DFT results

crystal; space group; case; functional; average volume per atom [Å³/atom]; measured
MnAsS; #14; -; r²SCAN; 19.0; -
SrPbSSe; #123; -; WC; 27.6; -
Ba₂ZnS₃; #62; -; r2SCAN+rVV10; 26.4; volume 26.74 Å³/atom (diffraction)
CaPd5Sn3; Cmcm; -; r²SCAN; 20.8; -
BaMg₂Zn₂Ge₂; #166; -; PET-OMat-S (machine-learned potential); 22.4; -
NbCuZn₂; #123; -; HISS; 14.4; -
Sc2Ni2Ge; Immm; +3% biaxial strain in the (010) plane; PBEsol; 16.0; -
Co₂AuSn₄; #166; external pressure of 2.5 GPa; r²SCAN; 18.9; -
Ir₂MnAl; #123; -; HSE06; 13.9; -
CoO₂; #12; -; r2SCAN+U; 10.5; CoO2 (Cm): volume 10.12 Å³/atom (diffraction)
TiTeF₈; #62; -; r2SCAN+rVV10; 14.6; -
TaNbWMo; P-43m; -; r²SCAN; 16.7; -